Calculated properties

* Zr$_{3}$O$_{3}$N$_{2}$ (Cm, monoclinic): DFT (r2SCAN) electron effective mass 0.97 m_e
* InGaPSb (1 0 0) surface (Pmm2, orthorhombic), 6.3 Å thin film: PET-OMAD-S (machine-learned potential) surface energy 0.52 J/m2
* cubic BaSe(100) on a rhombohedral KNdTe$_{2}$(10-14) substrate: r²SCAN+rVV10 with HSE06 band edges (remark: 4f levels left out) valence offset (film less substrate) -1.16 eV, conduction offset (film less substrate) -0.0788 eV
* P21/c La2SiO5(100) on I4/mmm WSi2(001): r²SCAN+rVV10 (remark: an idealized interface; this method failed its lab check) inverse interface capacitance with frozen ions -0.6 m²/F, added equivalent oxide thickness with frozen ions -0.2 Å
* WMoCo$_{2}$P$_{4}$ (P-6m2, hexagonal): DFT (r2SCAN) plasma frequency 4.22 eV, rms Fermi velocity 4.40 ×10⁵ m/s, resistivity times mean free path 12.7 ×10⁻¹⁶ Ω m², lowest plasma frequency 4.13 eV, highest plasma frequency 4.40 eV, resistivity times mean free path along best axis 12.6 ×10⁻¹⁶ Ω m²
* 3R-MoTe$_{2}$, I at the Te position, Wyckoff site 3a, x = 0, y = 0, z = 0.42: r²SCAN+rVV10 with HSE06 band edges (remark: further charges may be stable) transition level above valence band (+1/0) 1.09 eV, transition level below conduction band (+1/0) 0.15 eV
* Sb$_{3}$S$_{4}$ (R-3m, rhombohedral): vdW-DF3-opt2 volume 24.3 Å³/atom
* W$_{2}$TiMoTe$_{8}$ (Pmm2, orthorhombic): r²SCAN+rVV10 formation energy -0.27 eV/atom
* C$_{8}$H$_{2}$ClIN$_{2}$S$_{2}$Se$_{2}$ (Pc, monoclinic): r²SCAN+rVV10 shifted to the HSE06 gap refractive index at 589 nm (along b) 2.15, refractive index at 589 nm (at 17° from a) 2.33, refractive index at 589 nm (at 27° from c) 2.87
* ScNi$_{2}$IrB (P4/mmm, tetragonal): DFT (r2SCAN) sizes of spin moments (with spin-orbit coupling, Ni) 0.26 μB
* KNa2Mg2H7 (I4/mmm): r²SCAN+rVV10 hole mass (in the ab plane) 1.4 m_e, hole mass (along c) 0.89 m_e
* PrMgGa (P-62m, hexagonal): DFT (r2SCAN) volume 24.7 Å³/atom [lab value: volume = 24.39 Å³/atom (diffraction)]